Compound	Symmetry	Case	Theory	Drude plasma frequency [eV]	measured
ThBi2Te	Cmcm	-	r²SCAN, from the optical spectrum	3.39	-
Mo₂ReSiC	Cmcm, No. 63	-	r²SCAN, from the optical spectrum	4.61	-
LuHfN₂	R3̄m, No. 166	-	r²SCAN, from the optical spectrum	6.71	-
BaMg₂NiH₈	P3̄m1, No. 164	wavelength: 633, thickness: 10	PBEsol, from the optical spectrum	2.70	-
LiAlGe	P4/nmm, No. 129	wavelength: 250, thickness: 10	PBEsol, from the optical spectrum	2.43	-
SrCd6Bi	P4/mmm	wavelength: 633, thickness: 10	PBE, from the optical spectrum	5.93	-
K5Pd2As2	Cmcm	wavelength: 633, thickness: 10	r²SCAN+rVV10, from the optical spectrum	1.56	-
CaY₂Te₃	C2/m, No. 12	-	r²SCAN+rVV10, from the optical spectrum	3.88	-
CaTaN2	Fd-3m	wavelength: 555, thickness: 200	PBEsol, from the optical spectrum	4.39	-
TlPm2I2	R-3m	wavelength: 530, thickness: 10	r²SCAN, from the optical spectrum	2.15	-
Zr₂Ni₁₂P₇	P6̄, No. 174	-	r²SCAN, from the optical spectrum	1.62	-
AgAu₂	I4/mmm, No. 139	wavelength: 633, thickness: 10	r²SCAN, from the optical spectrum	8.63	-
ZrGa₂	Cmmm, No. 65	-	r²SCAN+rVV10, from the optical spectrum	4.24	-
BaCu₂Al₂	I4/mmm, No. 139	wavelength: 555, thickness: 10	PBEsol, from the optical spectrum	5.09	-
Na₄PtAu	I422, No. 97	wavelength: 633, thickness: 10	PBEsol, from the optical spectrum	5.20	-
HfSiTe	P4/nmm, No. 129	-	r²SCAN+rVV10, from the optical spectrum	3.66	-
KTcO₃	Pm3̄m, No. 221	-	r²SCAN, from the optical spectrum	4.11	-
ZrSiS	P4/nmm, No. 129	wavelength: 827, thickness: 10	r²SCAN, from the optical spectrum	2.59	plasma energy 2.98 eV (in the basal plane, at 300 K, from a fit to optical conductivity, on a single crystal)
Cs₆HgC₄₈	P6/mmm, No. 191	-	r²SCAN, from the optical spectrum	3.54	-
NaMo2O6	Fm-3m	-	r²SCAN, from the optical spectrum	4.50	-
Tc3B4C	P-6m2	wavelength: 633, thickness: 10	r²SCAN, from the optical spectrum	5.05	-
Heusler LiPd₂Ge	Fm3̄m, No. 225	-	r²SCAN, from the optical spectrum	7.23	-
Sr₂Cu₃O₅	Cmmm, No. 65	-	r²SCAN, from the optical spectrum	3.35	-
BaPt2Ge2	P4/nmm	-	r²SCAN+rVV10, from the optical spectrum	4.51	-
ScHfN₂	I4₁/amd, No. 141	-	r²SCAN, from the optical spectrum	6.77	-
Nb₃Te	Pm3̄n, No. 223	-	r²SCAN+rVV10, from the optical spectrum	4.62	-
Ti2O3F	Amm2	-	r²SCAN+rVV10, from the optical spectrum	1.96	-
SrIn₂Sn₂	C2/m, No. 12	-	r²SCAN, from the optical spectrum	6.05	-
Hf₃SnC	Pm3̄m, No. 221	wavelength: 633, thickness: 10	PBEsol, from the optical spectrum	3.54	-
Na₃Hg₅Sb	P6₃/mcm, No. 193	-	r²SCAN, from the optical spectrum	3.26	-
YAu2	I4/mmm	-	r²SCAN, from the optical spectrum	4.89	-
hexagonal ZrRuP	-	-	r²SCAN, from the optical spectrum	2.91	-